Calculated properties

Formula  Space group  Case  Functional  Result  expt.
half-Heusler ZrNiSn  F-43m  -  GW (G0W0 from LDA)  computed bandgap 0.9 eV  band gap = 0.5 eV (half-Heusler, single crystal, angle-resolved photoemission spectroscopy)
NbS2 (niobium disulfide)  R-3m  isolated sheet, 3-layer-thick film  PBE+D3(BJ)  cleaving energy 0.6 J/m^2  -
KNaBe2F6  P1  -  r2SCAN+rVV10  average volume per atom 14 A^3/atom  -
VNbN2  P-6m2  -  DFT (PBE)  D(E) averaged from about 0.2 eV below to about 0.2 eV above EF 0.153 states/eV per atom; average Fermi velocity 2.410 10⁵ m/s  -